GaPSeS₃ [P2₁/c] was studied in r²SCAN+rVV10, where its V/N equals 24.2 A^3/atom.
Within r2SCAN meta-GGA, Y₂S [P4/nmm] is found to have a V/N of 25.8 A^3/atom.
Within DFT (PBEsol), LaI₃ (lanthanum(III) iodide) [Fm-3m] is found to have a V/N of 32.6 A^3/atom.
Pt₂Cu₃ [P-3m1] was studied in SevenNet-0 (machine-learned potential), where its V/N equals 15.5 A^3/atom.
Cs2AgNiF6 [Pmma] was studied in r²SCAN+U, where its V/N equals 15.9 A^3/atom.
When Li2P2S6 (C2/m) is measured, the volume is 20.67 Å³/atom (diffraction). Within r²SCAN+D4, Li₂P₂S₆ [C2/m] is found to have a V/N of 20.5 A^3/atom.
Within r2SCAN meta-GGA, SrLu2Al2O7 [Ima2] is found to have a V/N of 14.1 A^3/atom.
Within PET-OMat-S (machine-learned potential), NbRuRhAl [P4mm] is found to have a V/N of 14.9 A^3/atom.